First-principles data

We ran HSE06 on the Ta_Hf–La_Hf complex in HfZrO4 [Pc, monoclinic] (ordered mixed crystal) (remark: another spin is within 0.1 eV) and found that its M_tot (q = -2) is 0 μB.
We ran r2SCAN+U on FeGa2VO6 [C2/c, monoclinic] and found that its C44 is 81.9 GPa, its C55 is 66.9 GPa, its C66 is 51.8 GPa, its C15 is 7.0 GPa, its C25 is 17.6 GPa and its C35 is -13.0 GPa.
When C49 zirconium disilicide (021)/δ-NbN(100) is calculated with r2SCAN+rVV10, the work of separation (WoS) is 1.78 J m⁻², the minimum distance across the interface d_min is 1.91 Å and the interfacial contact potential is 1.82 eV.
When perovskite CaZrS3 is calculated with r²SCAN, the ratio of bulk modulus to shear modulus is 1.83, the vl is 6.17 km/s, the vt is 3.47 km/s, the average sound velocity is 3.86 km/s, the Debye temperature θD is 408 K and the minimal lattice thermal conductivity (k_min) is 0.92 W m-1 K-1.
When TaW3 [Immm, orthorhombic] (+1% (001) biaxial strain) is calculated with PET-OMAD-S (machine-learned potential), the min. optical phonon freq. at Γ (imag. as negative) is 140.4 1/cm.
We ran r2SCAN+rVV10 on tetragonal nickel fluoride (110)/cubic cadmium telluride (110) and found that its work of separation (WoS) is 0.785 J m⁻², its minimum distance across the interface d_min is 2.32 Å and its interfacial dipole is 1.12 eV.
When neutral v_F in CaPdF4 [I4/mcm, tetragonal] (in the fluorine-rich limit) is calculated with r²SCAN, the E_f is 4.08 eV.
When holes in BiBO3 [P21/c] is calculated with r2SCAN+SOC, the thermopower at 900 K for a doping level of 1e+18 cm⁻³ is 690 μV K⁻¹, the thermopower at 900 K for a doping level of 1e+19 cm⁻³ is 492 μV K⁻¹, the thermopower at 900 K for a doping level of 1e+20 cm⁻³ is 298 μV K⁻¹ and the thermopower at 900 K for a doping level of 1e+21 cm⁻³ is 132 μV K⁻¹.
When a (010)-oriented TbMoO4F surface [P2_1/c, monoclinic] (O termination above O) is calculated with r²SCAN, the perpendicular relaxation of the outermost oxygen atoms away from the slab's central plane is -0.09 Å.
In the lab, unstrained GaN (2H, P63mc) shows a band gap of 3.5 eV (2 K, gap at Gamma). When rock-salt GaN (+2% uniaxial strain parallel to [001]) is calculated with HSE06, the theoretical Eg^dir is 3.838 eV.
When the 121Sb nuclear gamma resonance (NGR) spectrum of Ba2Sr4Sb3O2 [I4/mmm, tetragonal] is calculated with r2SCAN+rVV10, the average Mössbauer isomer shift (IS) referenced to InSb is 1.10 mm/s.
When Rh5Cu [P4/mmm, tetragonal] (under 12 GPa pressure) is calculated with r²SCAN, the min. optical phonon freq. at Γ (imag. as negative) is 100.4 1/cm.
When SrMg9Zn2 [I41/amd] is calculated with r²SCAN, the C11 is 82.2 GPa, the C12 is 20.2 GPa, the C13 is 17.2 GPa, the C33 is 82.7 GPa, the C44 is 31.0 GPa and the C66 is 30.2 GPa.
When Ag3NiF7 [C2/m, monoclinic] is calculated with r2SCAN+U, the mean atoms-in-molecules (AIM) charge on Ag is 1.10 e, the mean atoms-in-molecules (AIM) charge on Ni is 1.53 e and the mean atoms-in-molecules (AIM) charge on F is -0.69 e.
When PdAu14Ga [Amm2, orthorhombic] is calculated with r²SCAN, the Vzz(Pd) is 5.06 ×10²¹ V/m², the EFG asymmetry parameter η at the Pd site is 0.41, the Pd NQCC (absolute value) is 80.7 MHz, the maximum palladium nuclear quadrupole resonance (NQR) frequency is 23.5 MHz, the Vzz(Ga) is -2.11 ×10²¹ V/m² and the EFG asymmetry parameter η at the Ga site is 0.73.
When Cs2NaIrF6 [R-3m, rhombohedral] is calculated with r²SCAN, the energy offset between the first and second valence bands is 0.00 eV.
We ran HSE06 on RbSrSi2NH6F22 [P1, triclinic] and found that its theoretical direct gap Eg^dir is 6.81 eV.
When FeV16O41 [Pmm2, orthorhombic] is calculated with r2SCAN+U+rVV10, the mean Bader basin volume V_Bader of Fe is 8.5 Å³, the mean Bader basin volume V_Bader of V is 6.8 Å³ and the mean Bader basin volume V_Bader of O is 14.0 Å³.
When Y2Ir2Cu [Immm, orthorhombic] is calculated with r²SCAN, the shear modulus G is 41.3 GPa, the Young's modulus E is 112 GPa, the Poisson ratio is 0.36, the ρ_calc is 10.7 g/cm^3, the bulk modulus B is 131 GPa and the elastic anisotropy index Aᵁ is 0.47.
We ran PBEsol on MgBeGeSiAs4 [I-4, tetragonal] and found that its min. optical phonon freq. at Γ (imag. as negative) is 81.04 1/cm.
When Y2SbP [R-3m] is calculated with r2SCAN+rVV10, the B0 is 78 GPa.
We ran HSE06 on BaIn2Te4 [I422] and found that its cell length a is 8.667 Å, its cell parameter along the c axis is 7.146 Å, its ρ_calc is 5.428 g/cm^3, its mean nearest-neighbour (NN) spacing is 2.933 Å and its mean interatomic distance between tellurium and its 2 nearest neighbouring atoms is 2.812 Å.
We ran r²SCAN on Ba2SrAg6 [P6/mmm, hexagonal] and found that its shear modulus G is 16.6 GPa, its Young's modulus E is 43.4 GPa, its Poisson ratio is 0.31, its ρ_calc is 6.47 g/cm^3, its bulk modulus B is 35.4 GPa and its elastic anisotropy index Aᵁ is 0.35.
We ran r²SCAN on a (010)-oriented CsBr3 surface [Pnma, orthorhombic] (16.4-Å-thick slab) and found that its mean nearest-neighbour (NN) spacing is 2.816 Å, its z_max − z_min of the slab's atomic positions is 13.37 Å and its closest atom–atom distance is 2.502 Å.
When MnGa2TeSe3 [P1, triclinic] is calculated with r2SCAN+rVV10, the magnetization M is 0.00 Bohr magnetons per atom.
We ran r²SCAN on Sc2AuN [Cmcm] and found that its occupation n_3d per Sc atom is 1.7, its occupied Sc 3d band centre relative to EF is -2.73 eV, its occupation n_5d per Au atom is 9.6, its occupied Au 5d band centre relative to EF is -4.91 eV, its occupation n_2p per N atom is 4.2 and its occupied N 2p band centre relative to EF is -4.05 eV.
When Mg2ZnBi2 [Ibam, orthorhombic] is calculated with r2SCAN+rVV10, the C44 is 30.3 GPa, the C55 is 30.2 GPa and the C66 is 13.4 GPa.
When BaSr2SnO5 [Immm] is calculated with r²SCAN, the occupation n_5p per Ba atom is 5.9, the barium 5p band centre (filled states only, valence band top at zero) is -11.26 eV, the occupation n_5s per Sn atom is 0.6, the tin 5s band centre (filled states only, valence band top at zero) is -6.06 eV, the occupation n_5p per Sn atom is 0.9 and the tin 5p band centre (filled states only, valence band top at zero) is -3.30 eV.
When ZnTa2SO5 [P1] (middle pair) is calculated with LDA (remark: doubtful: it includes the strain energy of another functional's geometry), the pair interaction energy E_int (negative values indicate attraction) is 0.360 eV.
When Sc2HfN3 [P-3m1, trigonal] is calculated with r²SCAN, the volume per atom is 11.4 A^3/atom.
In the lab, MoN (P63mc) shows a shear modulus of 190 GPa (ultrasonic sound velocities) and a bulk modulus of 345 GPa (powder, synchrotron X-ray diffraction in a diamond anvil cell). In the lab, MoN (hexagonal) shows a density of 9.2 g/cm³ (298 K). We ran r²SCAN on WC-type MoN and found that its shear modulus G is 180 GPa, its Young's modulus E is 465 GPa, its Poisson ratio is 0.29, its ρ_calc is 9.06 g/cm^3, its bulk modulus B is 369 GPa and its elastic anisotropy index Aᵁ is 0.45.
When amorphous Ge35Te46Se19 is calculated with r2SCAN+rVV10 (remark: a learned potential made the glass; this method failed its lab check; its conductivities tend to be low), the κAF(100 K) is 0.126 W m-1 K-1, the κAF(150 K) is 0.131 W m-1 K-1, the κAF(200 K) is 0.134 W m-1 K-1, the κAF(250 K) is 0.135 W m-1 K-1, the κAF(400 K) is 0.136 W m-1 K-1 and the κAF(500 K) is 0.136 W m-1 K-1.